WAl6 [Cmcm]
functional: r2SCAN
Bader volume averaged over W sites: 41.1 Å3
Bader volume averaged over Al sites: 12.7 Å3

PuNi3 [R-3m]
functional: v2-sregTM
DOS within ~0.4 eV of E_F: 1.663 states/eV per atom
spin polarization around the Fermi energy: 62.01 %
maximum local spin moment: 4.896 Bohr magnetons

FeNb11O12 [I4/mmm], double counting: fixed, bands: r2scan, kelvin: 600
functional: r2SCAN+DMFT at 600 K with a fixed double counting, paramagnetic
calculated paramagnetic-phase band gap from dynamical mean-field theory: 0.0 eV
maximum persistent local moment μ_loc (one Cartesian component, paramagnetic DMFT): 1.97 Bohr magnetons
largest instantaneous local magnetic moment along one axis from DMFT: 2.35 Bohr magnetons

CsAu3S2 [P-3m1]
functional: PBEsol+D3(BJ)
remark: doubtful: it relaxed to a cell whose proportions differ from the given one's by over 8%
mean atomic volume: 25.2 Å³/atom
measured: volume = 28.11 Å³/atom (diffraction)